DFT results

At the TASK level, UAsSe (#129) shows a magnetic moment of 0.8 μB/atom. As measured, it has a saturation moment per atom of 0.43 μB (4.2 K, spontaneous moment from easy-axis magnetisation). At the r²SCAN+rVV10 level, Rb2ScPuS4 (P2/m) shows a magnetic moment of 0.0 μB/atom.